Researchers measured PrAs (Fm-3m, at 4.2 K, by magnetic susceptibility) and found that its magnetic order is none.